Simulation summary

monoclinic Pb4VSb3O13 [Cm] / HSE06 hybrid DFT / calculated minimum direct band gap: 0.94 eV
NaRaPO4 [P3m1] / HSE06 hybrid DFT / calculated minimum direct band gap: 6.10 eV / calculated band-gap energy (incl. SOC): 6.10 eV / calculated direct band gap with SOC: 6.10 eV
rhombohedral Sr2LaSbO6 [R-3] / HSE06 hybrid DFT / calculated minimum direct band gap: 5.88 eV / calculated band-gap energy (incl. SOC): 5.55 eV / calculated direct band gap with SOC: 5.89 eV
monoclinic CHKN4O [P21/c] / HSE06 hybrid DFT / calculated minimum direct band gap: 5.03 eV / calculated band-gap energy (incl. SOC): 5.03 eV
BaSrYSbO6 [F-43m] / HSE06 hybrid DFT / calculated minimum direct band gap: 5.61 eV
monoclinic C12H12N6O2 [P21/c] / HSE06 hybrid DFT / calculated minimum direct band gap: 3.90 eV / calculated band-gap energy (incl. SOC): 3.90 eV
AgGaSiSe4 [I-4] / r2SCAN+rVV10 / calculated minimum direct band gap: 2.35 eV
orthorhombic CuPdF5 [Immm] / HSE06 hybrid DFT / calculated minimum direct band gap: 1.75 eV
monoclinic NaSr2PuO6 [P21/c] / HSE06 hybrid DFT / calculated minimum direct band gap: 3.53 eV
triclinic C24H24N2O2 [P-1] / HSE06 hybrid DFT / calculated minimum direct band gap: 1.95 eV / calculated band-gap energy (incl. SOC): 1.62 eV
monoclinic LiEuSiO4 [P21/c] / r2SCAN meta-GGA / calculated minimum direct band gap: 0.70 eV
tetragonal MnSnMoO6 [P42nm] / HSE06 hybrid DFT / calculated minimum direct band gap: 1.76 eV
monoclinic LaPd2F8 [C2/m] / HSE06 hybrid DFT / calculated minimum direct band gap: 2.48 eV
orthorhombic FeTaO4 (iron(III) tantalate) [Cmm2] / r2SCAN+U / calculated minimum direct band gap: 2.43 eV / calculated band-gap energy (incl. SOC): 2.37 eV
O2F [Cm] / r2SCAN+rVV10 / calculated minimum direct band gap: 1.84 eV
HgGa2Te2S2 [C2] / HSE06 hybrid DFT / calculated minimum direct band gap: 1.60 eV / calculated band-gap energy (incl. SOC): 1.45 eV / calculated direct band gap with SOC: 1.49 eV
triclinic RbFeSbF6 [P1] / HSE06 hybrid DFT / calculated minimum direct band gap: 4.13 eV / calculated band-gap energy (incl. SOC): 4.03 eV
triclinic Sr3Ga3N5 [P-1] / HSE06 hybrid DFT / calculated minimum direct band gap: 2.62 eV / calculated band-gap energy (incl. SOC): 2.62 eV
matlockite-type barium fluorobromide [P4/nmm] / HSE06 hybrid DFT / calculated minimum direct band gap: 6.06 eV; vs experiment: band gap 8.3 eV (excitation spectrum threshold)
beta-K3AlF6 [I4/m] / DFT-LDA / calculated minimum direct band gap: 6.85 eV
monoclinic TiPO4 (titanium(III) phosphate) [C2/c] / r2SCAN+U / calculated minimum direct band gap: 0.45 eV
trigonal Ca(OH)2 (calcium hydroxide) [P-3m1] / DFT (PBE) / calculated minimum direct band gap: 4.10 eV
TiVS2 [Pmma] / HSE06 hybrid DFT / calculated minimum direct band gap: 0.89 eV
monoclinic Ra2LaMoO6 [C2/m] / HSE06 hybrid DFT / calculated minimum direct band gap: 1.15 eV / D_calc: 7.96 g/cm³ / energy relative to competing phases: -9 meV/atom
C14H8Cu2N14 [P21/c] / HSE06 hybrid DFT / calculated minimum direct band gap: 3.51 eV
monoclinic Li2CoF4 [C2/m] / HSE06 hybrid DFT / calculated minimum direct band gap: 4.93 eV
tetragonal RbNaCdTe2 [I-4m2] / HSE06 hybrid DFT / calculated minimum direct band gap: 1.86 eV / calculated band-gap energy (incl. SOC): 1.66 eV / calculated direct band gap with SOC: 1.66 eV
trigonal KCuOsBr6 [P312] / HSE06 hybrid DFT / calculated minimum direct band gap: 0.72 eV
monoclinic Ba6Rh2AsI3 [C2/m] / r2SCAN+rVV10 / calculated minimum direct band gap: 1.18 eV / calculated band-gap energy (incl. SOC): 1.18 eV
triclinic SnS6 [P-1] / HSE06 hybrid DFT / calculated minimum direct band gap: 1.61 eV
tetragonal BaMg2MnH8 [P42/mmc] / HSE06 hybrid DFT / calculated minimum direct band gap: 2.35 eV
rhombohedral Gd12Al16Hf3O48 [R-3] / HSE06 hybrid DFT / calculated minimum direct band gap: 5.47 eV